Computed values

compound & symmetry & case & method & remark & result & observed \\
\hline
body-centered cubic niobium(110)/cubic titanium cobalt antimonide (110) interface & - & - & r2SCAN+rVV10 & - & shortest distance across the interface 2.56 Å; interface dipole (ID) 0.64 eV & - \\
Rh$_{2}$Ni$_{5}$V & #55 & - & r2SCAN meta-GGA & - & μ_V -0.58 Bohr magnetons; μ_Rh 0.39 Bohr magnetons & - \\
InAl$_{3}$B$_{4}$O$_{12}$ & #155 & - & r2SCAN meta-GGA & - & average Bader charge of In 2.04 e; average Bader charge of Al 2.61 e; average Bader charge of B 2.44 e; average Bader charge of O -1.63 e & - \\
V$_{2}$Pd$_{2}$O$_{7}$ & #15 & - & r2SCAN meta-GGA & - & m$_{h}$* along b 2.5 m_e; effective mass of holes at 8° to the c-axis 2.8 m_e; hole effective mass at 8° from the a* axis 16 m_e & - \\
langasite-type TaGa$_{3}$Sr$_{3}$Si$_{2}$O$_{14}$ & - & (10-10) face, O-terminated, with Sr beneath & r2SCAN meta-GGA & - & outward relaxation of surface O atoms relative to the slab center -0.14 Å & - \\
Nb$_{2}$TiUO$_{10}$ & #70 & - & r2SCAN meta-GGA & - & heat of formation -3.10 eV per atom & - \\
Al$_{2}$BiLaO$_{6}$ & #44 & - & r2SCAN meta-GGA & - & lanthanum phonon band centre 131 cm^-1; bismuth phonon band centre 100 cm^-1; aluminum phonon band centre 418 cm^-1; oxygen phonon band centre 432 cm^-1 & - \\
In$_{4}$Ca$_{2}$SrBa & #166 & - & r2SCAN meta-GGA & - & closest Sr–In contact distance 3.40 Å; closest Ca–In contact distance 3.41 Å; closest Ba–In contact distance 3.50 Å & - \\
MnLi$_{3}$Na$_{3}$Br$_{8}$ & #166 & - & r2SCAN+U+rVV10 shifted to the HSE06 gap & - & E$_{onset}$ (direct absorption, α = 1/μm) 5.58 eV; computed E$_{onset}$ − E$_{g}$ 0.61 eV; E$_{onset}$ (direct absorption, α = 10/μm) 5.88 eV; coefficient of direct absorption for 589 nm light 0.00 per μm; theoretical maximum power conversion efficiency of a 0.5 μm thick solar cell from direct absorption 0.0 % & - \\
Pt$_{3}$Si$_{2}$ & #63 & - & r2SCAN meta-GGA & - & ρλ figure of merit along the worst transport axis 20.2 ×10⁻¹⁶ Ω m² & - \\
hexagonal Ge$_{2}$Sb$_{2}$Te$_{5}$ & #164 & - & r2SCAN + SOC & The undoped crystal's own electrons and holes change the coefficient by 10 μV/K or more up to 10¹⁸ per cm³ at 300 K, up to 10¹⁹ at 600 K and up to 10²⁰ at 900 K, and the second set's often at heavier doping and lower temperature too. Those values hang on the gap, and on giving electrons and holes the same relaxation time. r2SCAN usually makes a gap too narrow. HSE06 gives these bands a gap of 0.25 eV & σ/τ (undoped, 600 K) 1.2 ×10¹⁸ per Ω m s & - \\
intermetallic Sr$_2$RhPdBi$_4$ & Amm2 & - & r2SCAN+rVV10 & - & real part of the dielectric function at 633 nm -2.4; dielectric loss factor ε″ at 633 nm wavelength 13 & - \\
FePb$_{2}$H$_{6}$ & #225 & - & DFT-LDA & - & harmonic average of the effective mass of holes over crystal directions 0.419 m_e; G$_{H}$ 11.58 GPa; polycrystalline Young's modulus (Hill) 32.70 GPa; C$_{11}$ 107.1 GPa; C$_{12}$ 39.58 GPa & - \\
HfTa3C2 & P-3m1 & - & r2SCAN meta-GGA & - & r²SCAN fraction of the positive part of CTE(300 K) compensated by modes with γ$_{i}$ < 0 0.00 %; mean linear thermal expansion coefficient at 300 K within the full quasi-harmonic approximation (r2SCAN) 4.7 ppm/°C & - \\
Cu$_{12}$Ge$_{3}$Si & #123 & - & r2SCAN meta-GGA & - & electric field gradient V$_{zz}$ at Si -0.36 ×10²¹ V/m²; silicon electric field gradient (EFG) asymmetry parameter 0.00 & - \\
Al$_{9}$Pd$_{2}$Mg & #141 & - & r2SCAN meta-GGA & - & electric field gradient V$_{zz}$ at Mg -0.64 ×10²¹ V/m²; magnesium electric field gradient (EFG) asymmetry parameter 0.00; magnitude of the Mg quadrupole coupling constant 3.09 MHz; highest Mg NQR frequency 0.927 MHz; electric field gradient V$_{zz}$ at Pd 0.96 ×10²¹ V/m²; palladium electric field gradient (EFG) asymmetry parameter 0.99 & - \\
Al$_{2}$AsP & #115 & antisite P on the As sublattice, in the growth environment that most promotes this defect & r2SCAN with HSE06 band edges & - & defect formation energy E^f for a mid-gap Fermi level -0.03 eV & - \\
C49 ZrSi$_{2}$ & - & temperature: 300 K & r2SCAN meta-GGA & - & median group velocity v$_{g}$ of the heat carriers in the most thermally resistive direction 3.4 km/s; median τ of heat-carrying phonons along the direction of lowest κ 25 ps & - \\
Na$_{2}$AmO$_{5}$B & #63 & - & r2SCAN meta-GGA & - & magnitude of the spin contribution to the americium magnetic moment in the presence of SOC 3.31 Bohr magnetons & - \\
glassy Se$_{74}$As$_{26}$ & - & - & r2SCAN+rVV10 & a learned potential made the glass; this method failed its lab check; its conductivities tend to be low & AF thermal conductivity at 300 K 0.145 W m⁻¹ K⁻¹; thermal diffusivity α at 300 K 0.109 mm²/s & - \\
Cr$_{2}$ZnO$_{7}$ & #4 & - & r2SCAN meta-GGA & - & ε$_{∞}$ 3.33; ionic permittivity 3.29; refractive index n 1.82; refractive index anisotropy (Δn) 0.202; normal-incidence reflectivity from ε$_{∞}$ 0.085; clamped-ion polarisability 16.7 Å³ per formula unit & - \\
Pb2In2O5 & P4/mmm & on the lattice of Ba2In2O5 & r2SCAN meta-GGA & without LO-TO splitting & highest phonon wavenumber at q = 0 (without LO–TO splitting) 663 cm^-1 & - \\
tetragonal ErCu4Al8 & I4/mmm & (110) surface plane, top layer a half layer of ErCu2, then 2 Al & r2SCAN meta-GGA & - & surface energy 1.51 J/m² & - \\
PbHgCuAgTe$_{4}$ & #82 & - & r2SCAN meta-GGA & - & heat of formation -0.15 eV per atom & - \\
Au$_{2}$CuPd & #225 & - & r2SCAN meta-GGA & - & electron occupation of the 4d subshell per palladium atom 9.5; E$_{F}$-referenced center of mass of the occupied Pd 4d partial DOS -2.46 eV; electron occupation of the 3d subshell per copper atom 9.8; E$_{F}$-referenced center of mass of the occupied Cu 3d partial DOS -2.25 eV; electron occupation of the 5d subshell per gold atom 9.8; E$_{F}$-referenced center of mass of the occupied Au 5d partial DOS -4.28 eV & - \\
Ru$_{4}$Sr$_{5}$O$_{15}$ & #165 & - & r2SCAN meta-GGA & without LO-TO splitting & highest phonon wavenumber at q = 0 (without LO–TO splitting) 783 cm^-1 & - \\
Ni$_{2}$LaP$_{2}$ & #139 & - & optB88-vdW & doubtful: it relaxed to a cell whose proportions differ from the given one's by over 8% & V/N 16.3 Å³ per atom & volume = 15.47 Å³/atom (diffraction) \\
AlAu$_{6}$Y & #12 & - & r2SCAN meta-GGA & - & ρλ figure of merit along the worst transport axis 21.5 ×10⁻¹⁶ Ω m² & - \\
Ga$_{2}$GeO$_{5}$ & #63 & mobile holes (h⁺) & HSE06 + SOC & - & absolute Seebeck coefficient S(T = 900 K) at doping level N = 1e+18 cm⁻³ 804 μV K⁻¹; absolute Seebeck coefficient S(T = 900 K) at doping level N = 1e+19 cm⁻³ 606 μV K⁻¹; absolute Seebeck coefficient S(T = 900 K) at doping level N = 1e+20 cm⁻³ 409 μV K⁻¹; absolute Seebeck coefficient S(T = 900 K) at doping level N = 1e+21 cm⁻³ 218 μV K⁻¹ & - \\
Pd$_{3}$Mg$_{9}$Ca & #12 & - & r2SCAN meta-GGA & - & closest Mg–Pd contact distance 2.73 Å; closest Ca–Mg contact distance 3.29 Å & - \\
MoCr2Ga & P42/mmc & - & HSE06 hybrid DFT & - & computed E$_{gap}$ 0.00 eV & - \\
Ru$_{3}$ZrB & #221 & - & r2SCAN meta-GGA & - & modulus of rigidity 152 GPa; Young's modulus (Y) 379 GPa; Poisson coefficient 0.25; ρ 9.74 g cm⁻³; inverse volume compressibility 252 GPa; universal anisotropy index A^U 0.14 & - \\